[r²SCAN] HfRu3B (Pm-3m) (remark: metallic, and in good metals electrons carry most of the heat): bulk/shear modulus ratio = 1.65, longitudinal sound velocity = 6.27 km/s, shear sound velocity = 3.63 km/s, average elastic wave velocity v_m = 4.02 km/s, Debye temperature θ_D = 501 K, minimum lattice thermal conductivity = 1.3 W/m·K
[r²SCAN] CaIn2O4 (calcium indate) (Cmcm, No. 63): vibrational contribution to the free energy at 50 K = 57 meV atom⁻¹, vibrational contribution to the free energy at 100 K = 56 meV atom⁻¹, vibrational contribution to the free energy at 200 K = 46 meV atom⁻¹, vibrational contribution to the free energy at 298 K = 28 meV atom⁻¹, vibrational contribution to the free energy at 600 K = -65 meV atom⁻¹, vibrational contribution to the free energy at 1000 K = -244 meV atom⁻¹
[r²SCAN] NbMnNi6 (P4/mmm, No. 123): average QTAIM charge of Nb = 1.28 e, average QTAIM charge of Mn = 0.70 e, average QTAIM charge of Ni = -0.33 e
[r²SCAN] MgSc2HfN4 (P2/m, No. 10), +2% axial strain in the [100] direction: atomic volume = 11 Å³ per atom
[r²SCAN] LaRu2Zn2C (P4/mmm): elastic constant C11 = 340 GPa, elastic constant C12 = 106 GPa, elastic constant C13 = 79.9 GPa, elastic constant C33 = 231 GPa, elastic constant C44 = 73.7 GPa, elastic constant C66 = 101 GPa
[r²SCAN+U] CaCuP2O7 (P21/c, No. 14): atomic volume = 12 Å³ per atom; vs experimental value: volume 11.77 Å³/atom (diffraction)
[r²SCAN] GdPdIn2 (Cmcm, No. 63): ρ × λ (worst axis) = 22.6 ×10⁻¹⁶ Ω m², spin polarization P of the electric current = -22 %
[r²SCAN+rVV10 with HSE06 band edges] Bi2Se2S (R3m, No. 160), S self-interstitial, in the growth limit that most favours this defect: defect formation energy ΔH_D,q (q = +3, E_F = E_V) = 0.35 eV, defect formation energy ΔH_D,q (q = +1, E_F = E_V) = 1.02 eV, defect formation energy ΔH_D,q (q = 0, E_F = E_V) = 1.12 eV
[r²SCAN+rVV10 with HSE06 band edges] SrSbS2F (P-1), F vacancy, site 2i at 0.0 0.25 1.0: donor level (1+/0) above E_v = 2.02 eV, donor level (1+/0) below E_c = 0.04 eV
[r²SCAN] NbAuGaAl (Pmmm, No. 47): ρ × λ (worst axis) = 22.1 ×10⁻¹⁶ Ω m²
[r²SCAN with HSE06 band edges] Ca6HfO8 (Fm-3m, No. 225), Al-on-Hf substitution: emission bandwidth at 300 K for electron capture by a center of charge 0 = 0.72 eV
[rev-vdW-DF2] Hf2ZrSe3Te3 (P3m1): ΔH_f = -1.1 eV atom⁻¹
[r²SCAN+rVV10] NiSi2 (111) [Fm-3m]/WC (11-20) [P-6m2] junction: ideal work of separation = 3.29 J/m2, shortest nearest-neighbor distance across the interface = 1.83 Å, work function of NiSi2 minus that of WC = -0.217 eV
[r²SCAN] Y6GaSe3S2 (C2/m, No. 12): reflectance at 450 nm = 27 %, reflectance at 550 nm = 29 %, reflectance at 633 nm = 36 %, reflectance at 650 nm = 38 %
[r²SCAN] Nb4Ru7Ge6 (Im-3m, No. 229): density of states at the Fermi level = 0.59 per eV per atom
[r²SCAN] MnSc2ZrS6 (R3, No. 146): pressure coefficient of the band gap dE_g/dP = -39.1 meV/GPa, calculated bandgap volume deformation potential α_V = 3.24 eV, calculated volume deformation potential of the minimum direct band gap = 3.34 eV, volume dependence of the magnetic moment, ∂ln m/∂ln V = 0.11, incompressibility K = 82.9 GPa